DFT results

We ran r²SCAN+rVV10, harmonic, at constant volume on ordered Hg$_{0.5}$Zn$_{0.5}$Te$_{0.5}$Se$_{0.5}$ (space group R3m) (element: Hg) and found that its r²SCAN-calculated harmonic lattice heat capacity C$_v$ at 298 K is 48.2 J/(mol K).

We ran r²SCAN, harmonic on Lu$_2$UO$_6$ (space group Immm) and found that its first phonon band gap edge ratio from r2SCAN (upper/lower, 1 when there is no gap) is 1, its zero-point energy (r2SCAN) is 61.0 meV atom⁻¹ and its phonon entropy at 298 K calculated with r2SCAN is 190.8 J/(mol K).

We ran PBEsol+DMFT on Ti$_3$FeTe$_6$ (space group R-3) and found that its electronic specific heat coefficient C$_{el}$/T is 38.50 mJ/(mol K²).

When co-substituted Cu$_6$Sn$_5$ (Ni on 5/12 Cu sites, Zn on 5/10 Sn sites) is calculated with r²SCAN (remark: it fails the test of stability), the volume change on formation from the elements is -1.22 %, the energy of formation ΔE$_f$ is -0.0715 eV/atom and the energy above competing phases is 0.1016 eV/atom.

We ran r²SCAN on Au$_6$Zn$_{12}$Ga (space group R-3) and found that its energy above the convex hull is 47 meV atom⁻¹, its cohesive energy is 2.31 eV per atom, its DOS(E$_F$) is 0.23 per eV per atom, its unrenormalised electronic heat capacity coefficient is 10.3 mJ/(mol K²), its crystallographic density D$_x$ is 11.12 g/cm^3 and its formation energy per atom including spin-orbit coupling is -0.163 eV per atom.

We ran r²SCAN on Ni$_3$Ag$_5$ (space group Cmmm) and found that its energy above the convex hull is 286 meV atom⁻¹, its cohesive energy is 3.25 eV per atom, its DOS(E$_F$) is 0.69 per eV per atom, its unrenormalised electronic heat capacity coefficient is 12.96 mJ/(mol K²) and its crystallographic density D$_x$ is 10.11 g/cm^3.

We ran r²SCAN on BaSr$_4$InAl$_5$ (space group P-6m2) and found that its energy above the convex hull is 17 meV atom⁻¹, its cohesive energy is 3.02 eV per atom, its DOS(E$_F$) is 0.59 per eV per atom, its unrenormalised electronic heat capacity coefficient is 15.4 mJ/(mol K²) and its crystallographic density D$_x$ is 3.69 g/cm^3.

We ran PET-MAD, harmonic, at constant volume, on a structure that the potential relaxed and DFT didn't on CaCSbF (space group Pm) and found that its harmonic phonon heat capacity at 298 K calculated with a machine-learned potential is 78.4 J/(mol K).

We ran a learned potential, harmonic, on a structure that the potential relaxed and DFT didn't on Ca2In2S5 (space group P-3m1) and found that its MLIP ratio of the top to the bottom of the first phonon gap (1 if gapless) is 1.13, its ZPE (MLIP) is 38.0 meV atom⁻¹ and its MLIP vibrational entropy S$_{vib}$ at 298 K is 271.8 J/(mol K).

When Ga2GeSe (space group I-42d) is calculated with r²SCAN, the 50 K vibrational entropy is 17.2 J/(mol K), the 100 K vibrational entropy is 50.4 J/(mol K), the 200 K vibrational entropy is 104.0 J/(mol K), the 298 K vibrational entropy is 140.4 J/(mol K), the 600 K vibrational entropy is 207.6 J/(mol K) and the 1000 K vibrational entropy is 258.0 J/(mol K).

We ran PBEsol+DMFT on HfNbCN (space group P-6m2) and found that its electronic specific heat coefficient C$_{el}$/T is 1.548 mJ/(mol K²).

We ran PBEsol+DMFT on CaMn$_2$C$_2$ (space group Fddd) and found that its electronic specific heat coefficient C$_{el}$/T is 25.120 mJ/(mol K²).

We ran r²SCAN on Sc$_5$Zn$_2$Sn (space group I4/mcm) and found that its energy above the convex hull is 17 meV atom⁻¹, its cohesive energy is 3.74 eV per atom, its DOS(E$_F$) is 0.46 per eV per atom, its unrenormalised electronic heat capacity coefficient is 8.64 mJ/(mol K²), its crystallographic density D$_x$ is 4.62 g/cm^3 and its formation energy per atom including spin-orbit coupling is -0.450 eV per atom.

When zinc-blende indium arsenide (InAs) (space group F-43m) is calculated with r²SCAN+rVV10, the C$_V$,m at 50 K is 18.4 J/(mol K), the C$_V$,m at 100 K is 34.0 J/(mol K), the C$_V$,m at 200 K is 44.6 J/(mol K), the C$_V$,m at 298 K is 47.4 J/(mol K), the C$_V$,m at 600 K is 49.2 J/(mol K) and the C$_V$,m at 1000 K is 49.6 J/(mol K). Measurements on it find a heat capacity of 47.8 J/(mol K) (300 K).

We ran r²SCAN+rVV10 on HgAsP (space group P3m1) and found that its C$_V$,m at 50 K is 38.1 J/(mol K), its C$_V$,m at 100 K is 50.1 J/(mol K), its C$_V$,m at 200 K is 63.9 J/(mol K), its C$_V$,m at 298 K is 69.3 J/(mol K), its C$_V$,m at 600 K is 73.2 J/(mol K) and its C$_V$,m at 1000 K is 74.4 J/(mol K).

When NbCrN (space group P4/nmm) is calculated with PBEsol+DMFT, the electronic specific heat coefficient C$_{el}$/T is 3.021 mJ/(mol K²).

We ran r²SCAN on In3AlN4 (space group Cm) and found that its equilibrium volume at 300 K is 14.29 A^3/atom, its theoretical density at a temperature of 300 K is 6.21 g/cm^3, its static-lattice bulk modulus is 154 GPa, its modulus of hydrostatic compression at a temperature of 0 K is 150 GPa, its modulus of hydrostatic compression at a temperature of 300 K is 149 GPa and its isobaric heat capacity at 300 K is 149.6 J/(mol K).

When CuAu$_2$SbTe$_4$ (space group I-42m) (element: Te) is calculated with r²SCAN+rVV10, harmonic, the first phonon band gap edge ratio from r2SCAN (upper/lower, 1 when there is no gap) is 1.15, the zero-point energy (r2SCAN) is 18.5 meV atom⁻¹, the phonon entropy at 298 K calculated with r2SCAN is 390.4 J/(mol K), the mean vibration frequency of tellurium atoms with the r²SCAN meta-GGA is 108 1/cm, the mean force constant of Te (r2SCAN) is 107 N/m and the RMS displacement of Te along one axis at 0 K (r2SCAN) is 0.0434 Å.

We ran r²SCAN on V$_6$CrSi (space group Pm-3) and found that its energy above the convex hull is 24 meV atom⁻¹, its cohesive energy is 4.76 eV per atom, its DOS(E$_F$) is 0.53 per eV per atom, its unrenormalised electronic heat capacity coefficient is 10.00 mJ/(mol K²) and its crystallographic density D$_x$ is 6.20 g/cm^3.

We ran r²SCAN on Hf$_2$Ru$_{12}$P$_7$ (space group P-6) and found that its energy above the convex hull is 0.0 meV atom⁻¹, its cohesive energy is 6.09 eV per atom, its DOS(E$_F$) is 0.13 per eV per atom, its unrenormalised electronic heat capacity coefficient is 6.3 mJ/(mol K²), its crystallographic density D$_x$ is 10.27 g/cm^3 and its formation energy per atom including spin-orbit coupling is -0.754 eV per atom.

We ran r²SCAN+rVV10 on La$_6$Pt$_2$AsSe$_3$ (space group C2/m) and found that its energy above the convex hull is 64 meV atom⁻¹, its cohesive energy is 5.88 eV per atom, its DOS(E$_F$) is 0.70 per eV per atom, its unrenormalised electronic heat capacity coefficient is 19.8 mJ/(mol K²), its crystallographic density D$_x$ is 7.47 g/cm^3 and its formation energy per atom including spin-orbit coupling is -1.804 eV per atom.

When Sc$_3$Te$_4$ (space group R3m) is calculated with r²SCAN+rVV10, the energy above the convex hull is 84 meV atom⁻¹, the cohesive energy is 4.61 eV per atom, the DOS(E$_F$) is 0.34 per eV per atom, the unrenormalised electronic heat capacity coefficient is 5.67 mJ/(mol K²), the crystallographic density D$_x$ is 5.33 g/cm^3 and the formation energy per atom including spin-orbit coupling is -1.363 eV per atom.

When MgY$_3$O (space group Pm-3m) is calculated with PET-OMAD-S (machine-learned potential), the wavenumber of the lowest-lying optical phonon at the Brillouin zone centre (negative if imaginary) is 139.1 1/cm, the orientation-averaged linear thermal expansion coefficient α$_L$(300 K) is 11.83 ppm/°C, the mean Gruneisen parameter ⟨γ⟩ (300 K) is 1.470, the C$_p$ at 300 K is 115.90 J/(mol K) and the entropy S at T = 298.15 K is 151.35 J/(mol K).

When ScFeRuSi$_2$ (space group I-4m2) is calculated with r²SCAN, the energy above the convex hull is 86 meV atom⁻¹, the cohesive energy is 5.53 eV per atom, the DOS(E$_F$) is 0.53 per eV per atom, the unrenormalised electronic heat capacity coefficient is 6.30 mJ/(mol K²) and the crystallographic density D$_x$ is 5.71 g/cm^3.